Computed values

| crystal | symmetry | case | functional | remark | result | experiment |
|---|---|---|---|---|---|---|
| V3W2C2N3 | R3m | - | DFT-PBEsol | - | enthalpy of formation -0.5 eV per atom | - |
| α-BaZrP2O8 | C2/m | - | DFT-HSE06 | - | computed VBM–CBM gap 6.2 eV | - |
| Y3Ru4Si12 | Cmce | - | DFT-PBEsol | - | bulk resistivity at room temperature 120 uOhm cm | - |
| strontium triarsenide | C2/m | - | r²SCAN+rVV10 | - | electron band mass 0.32 m0 | - |
| SnCl3Br | Pmn21 | - | DFT (LDA) | - | computed minimum direct band gap 3.005 eV | - |
| Y3MgRh3Zn2 | Amm2 | - | DFT-r2SCAN | - | superconducting transition temperature for μ* = 0.10 0.29 K; superconducting transition temperature for μ* = 0.16 0.00 K | - |
| Ni2MnAl | Fm-3m | - | DFT-r2SCAN | - | plasma energy ħω_p 6.84 eV; rms electron group velocity at EF 5.14 ×10⁵ m/s; bulk resistivity × electron mean free path 7.14 ×10⁻¹⁶ Ω m²; current spin polarization 61 % | - |
| Na2BrCl | Cmmm | - | DFT-r2SCAN | - | ⟨ε∞⟩ 2.092; long-wavelength refractive index n∞ averaged over polarisation directions 1.446 | - |
| Mn3ICl7 | Cm | - | r²SCAN+U+rVV10 | - | saturation magnetization 0.21 T; Fermi-level spin polarization 100 % | - |
| Ca3ScAl8 | R3m | - | DFT-r2SCAN | - | average Bader charge of Ca 1.26 e; average Bader charge of Sc 1.38 e; average Bader charge of Al -0.64 e | - |
| PdAuSn | I4mm | - | DFT-PBEsol | without LO-TO splitting | highest Γ-point phonon frequency 157 1/cm | - |
| AlTa(PO4)2(SO4) | Cc | - | DFT-r2SCAN | - | Ta NQCC (absolute value) 1415 MHz; highest-frequency Ta NQR line 294 MHz; zz component of the S electric-field-gradient tensor in its principal axis system -2.90 ×10²¹ V/m²; EFG asymmetry parameter η at the S site 0.28; S NQCC (absolute value) 4.86 MHz; highest-frequency S NQR line 2.46 MHz | - |
| Ti2PbB2 | P-6m2 | - | DFT-PBEsol | - | average volume per atom 13 A^3/atom | - |
| cadmium fluoride | Pnma | biaxially strained by +1% in the (010) plane | BLYP | doubtful | directionally averaged hole effective mass (harmonic mean) 5.804 m0 | - |
| Ti3CSbN | P-3m1 | - | DFT-r2SCAN | - | ħω_p (intraband, unscreened) 4.83 eV; minimum unscreened plasma energy over polarizations 3.53 eV; ħω of the lowest plasmon 16.03 eV; LSPR quality factor −ε′/ε″ (λ = 633 nm) 0.59; solar absorptance of an opaque sample 37 %; luminous transmittance T_lum for a 10 nm thin film 34 % | - |
| zinc-blende lithium fluoride | F-43m | - | MACE-MPA-0 (machine-learned potential) | - | average volume per atom 11 A^3/atom | LiF (Fm-3m): volume 8.17 Å³/atom (diffraction) |
| La3Ir2Pd2Si4 | Immm | - | DFT-r2SCAN | - | nearest-neighbour Si–Si distance 2.39 Å; minimum Ir–Si interatomic distance 2.42 Å; minimum Pd–Si interatomic distance 2.49 Å; minimum La–Pd interatomic distance 3.18 Å; minimum La–Si interatomic distance 3.19 Å | - |
| zircon (ZrSiO4) | - | (F_O–Y_Zr) defect complex | DFT-r2SCAN | - | binding energy (positive = bound) for (F_O-Y_Zr)^{0} formed from F_O^{+} + Y_Zr^{-} 0.56 eV | - |
| Al2SiTe | I-42d | electron self-trapping | r²SCAN+rVV10 | no self-trapped carrier was found | polaron stabilization energy 0.00 eV | - |
| ScPdPtAl | F-43m | - | DFT-r2SCAN | - | enthalpy of formation -1.1 eV per atom | - |
| VWCr2 | Fm-3m | - | DFT-r2SCAN | - | mean Bader basin volume V_Bader of V 10.4 Å³; mean Bader basin volume V_Bader of W 18.4 Å³; mean Bader basin volume V_Bader of Cr 11.9 Å³ | - |
| La2Pd3ZnP4 | P-4m2 | - | DFT-r2SCAN | - | minimum Pd–P interatomic distance 2.42 Å; minimum Zn–P interatomic distance 2.53 Å; minimum La–P interatomic distance 3.18 Å | - |
| AgAlGeS4 | I-4 | - | DFT-r2SCAN | - | highest LO frequency of the IR-active modes 471 1/cm | - |
| La4IrPSe2 | P2/m | - | r²SCAN+rVV10 | - | absorptive part ε2 of the interband dielectric function averaged from 800 to 2500 nm 7.1 | - |
| LaTmO3 | Pnma | - | DFT-r2SCAN | - | second-order elastic constant C11 270 GPa; second-order elastic constant C12 104 GPa; second-order elastic constant C13 119 GPa; second-order elastic constant C22 222 GPa; second-order elastic constant C23 106 GPa; second-order elastic constant C33 262 GPa | - |
| YV2B6 | P6/mmm | - | DFT-r2SCAN | - | density of electronic states at εF 0.27 per eV per atom | - |
| manganese ditelluride | Pa-3 | (001) surface plane, t_film = 12.6 Å | DFT-HSE06 | - | computed VBM–CBM gap 0.0 eV | - |
| GaBi2 | P6/mmm | - | r²SCAN+rVV10 | - | reflectance dip wavelength 500 nm; reflectance at the dip minimum 61 % | - |
| RhPtAg | P2/m | (1,1) superlattice | BLYP | - | average volume per atom 17 A^3/atom | - |
| Sc4Ru5Al | P4/mmm | - | DFT-r2SCAN | - | density of electronic states at εF 0.82 per eV per atom | - |
| CaPd4SnP2 | P4/mmm | - | DFT-r2SCAN | - | real permittivity ε′ at 633 nm -6.4; ε2 at 633 nm 12 | - |
| Pt6SiSb | P4/mmm | - | DFT-HSE06 | doubtful: it includes the strain energy of another functional's geometry | enthalpy of formation -0.4 eV per atom | - |